DFT results

MACE-MPA-0 (machine-learned potential) run on ordered HgTl2Se0.5S0.5 (P2/m) (remark: doubtful: it relaxed to a cell whose proportions differ from the given one's by over 8%) finished: compression modulus = 8 GPa
r2SCAN run on Sc4RhAgGa2 (R-3m) finished: compression modulus = 100 GPa
PBEsol run on MgZrCoRh (P-42m) finished: compression modulus = 149 GPa
r2SCAN+rVV10 run on VO3 (C2/m) finished: compression modulus = 39 GPa
r2SCAN+rVV10 run on CuClF10 (P21/c) finished: compression modulus = 16 GPa
r2SCAN run on Ca2As3 (P2/c) finished: compression modulus = 46 GPa
r2SCAN+rVV10 run on P3N3Br3F3 (Cmc21) finished: compression modulus = 11 GPa
PBEsol run on Pt4Zn (I4/m) finished: compression modulus = 250 GPa
r2SCAN run on Sc2Pd2Ga3Ge (Cm) finished: compression modulus = 120 GPa
PET-OMAD-S (machine-learned potential) run on NaZnSeH (R-3m) finished: compression modulus = 34 GPa
r2SCAN+rVV10 run on CsErSiS4 (P212121) finished: compression modulus = 30 GPa
r2SCAN+U run on Ca4MnTiO8 (P-1) finished: compression modulus = 147 GPa
PET-OMat-S (machine-learned potential) run on MgSc2Ga (P4/mmm) (remark: doubtful: it relaxed to a cell whose proportions differ from the given one's by over 8%) finished: compression modulus = 62 GPa
r2SCAN run on Pd2PtAl6 (P-3m1) finished: compression modulus = 127 GPa
r2SCAN run on BaAg2As2 (P4/mmm) finished: compression modulus = 60 GPa
vdW-DF3-opt2 run on monoclinic CuMnO2 finished: compression modulus = 124 GPa; vs expt.: bulk modulus = 116 GPa (monoclinic distorted delafossite, powder, synchrotron XRD in diamond anvil cell)